DFT results

O3-RhNaO<sub>2</sub> / DFT (r2SCAN) / volume: 10.7 Å³ per atom [measured: volume = 10.75 Å³/atom (diffraction)]
GaAlSe3 (Imma) / PET-OMat-S (machine-learned potential) / volume: 22.3 Å³ per atom
In<sub>3</sub>ScCl<sub>6</sub> (P2<sub>1</sub>/c, monoclinic) / r2SCAN+rVV10 / volume: 27.8 Å³ per atom
GaPtLa (I4<sub>1</sub>md, tetragonal) / DFT (r2SCAN) / volume: 23.5 Å³ per atom
NbBeNaO<sub>4</sub> (I-4, tetragonal) / hybrid DFT (HSE06) / volume: 14.1 Å³ per atom
MgPd2Tl (Fm-3m) / DFT (r2SCAN) / volume: 17.2 Å³ per atom
rock salt caesium fluoride / revTPSS / volume: 28.0 Å³ per atom [measured: volume = 27.11 Å³/atom (diffraction)]
CoMnB<sub>2</sub> (Pmn2<sub>1</sub>, orthorhombic), -0.8% uniaxial strain along [100] / DFT (PBE) / volume: 8.0 Å³ per atom
KAs4O6I (P6/mmm) / DFT (PBEsol) / volume: 18.5 Å³ per atom [measured: volume = 18.35 Å³/atom (diffraction)]
Sr (Fm-3m) / revPBE / volume: 50.5 Å³ per atom [measured: volume = 56.32 Å³/atom (diffraction)]
211 MAX phase AlTi<sub>2</sub>C / DFT (r2SCAN) / volume: 13.9 Å³ per atom
VGaBa<sub>2</sub>O<sub>6</sub> (Pmm2, orthorhombic) / PET-OMAD-S (machine-learned potential) / volume: 12.6 Å³ per atom
ZnC2PH6Cl (P21/c) / r2SCAN+rVV10 / volume: 11.8 Å³ per atom
AgPt (I4<sub>1</sub>/amd, tetragonal) / DFT (r2SCAN) / volume: 16.2 Å³ per atom
TiHf<sub>3</sub>N<sub>4</sub> (Pm-3m, cubic) / DFT (PBEsol) / volume: 10.9 Å³ per atom
NbTaB<sub>2</sub> (P4/mmm, tetragonal) / DFT (PBEsol) / volume: 11.9 Å³ per atom
VNiCs<sub>2</sub>I<sub>6</sub> (Fm-3m, cubic) / r2SCAN+rVV10 / volume: 36.2 Å³ per atom
ZnCuScEr (P4/nmm, tetragonal) / DFT (r2SCAN) / volume: 19.2 Å³ per atom
α-germanium monotelluride (R3m, rhombohedral), -0.8% biaxial strain in the (0001) plane / DFT (PBEsol) / volume: 26.0 Å³ per atom [measured: unstrained GeTe (Fm-3m): volume = 26.81 Å³/atom (diffraction)]
cubic KBH4 (F-43m) / DFT (r2SCAN) / volume: 12.1 Å³ per atom [measured: KBH4 (P42/nmc): volume = 12.01 Å³/atom (diffraction)]
Fe2HF7 (I41md) / r2SCAN+U / volume: 13.9 Å³ per atom
W<sub>3</sub>Zn<sub>2</sub>O<sub>8</sub> (P6<sub>3</sub>mc, hexagonal) / DFT (r2SCAN) / volume: 11.1 Å³ per atom
Ho3ScS6 (R3) / r2SCAN+rVV10 / volume: 23.7 Å³ per atom
Cs2PtI6 (Fm-3m) / SevenNet-0 (machine-learned potential) / volume: 44.8 Å³ per atom [measured: volume = 40.73 Å³/atom (diffraction)]
ZnCSe3 (R-3c) / DFT (r2SCAN) / volume: 20.5 Å³ per atom
Mg2Ir (I4/mmm) / DFT (r2SCAN) / volume: 16.5 Å³ per atom
Mn<sub>2</sub>SrO<sub>4</sub> (Ama2, orthorhombic) / DFT (PBEsol) / volume: 11.5 Å³ per atom
Co<sub>2</sub>Cs<sub>3</sub>O<sub>5</sub> (Ama2, orthorhombic) / r2SCAN+rVV10 / volume: 20.8 Å³ per atom
InGa5P3As3 (Pm) / PET-OMat-S (machine-learned potential) / volume: 23.2 Å³ per atom
β-elemental tin, -0.8% biaxial strain in the (001) plane / PET-OMAD-S (machine-learned potential) / volume: 26.5 Å³ per atom [measured: unstrained Sn (I41/amd): volume = 27.05 Å³/atom (diffraction)]
rock-salt BaS (Fm-3m) / rev-vdW-DF2 / volume: 32.4 Å³ per atom [measured: volume = 32.58 Å³/atom (diffraction)]
Cu<sub>6</sub>RhPt (P-6m2, hexagonal) / PW91 / volume: 12.7 Å³ per atom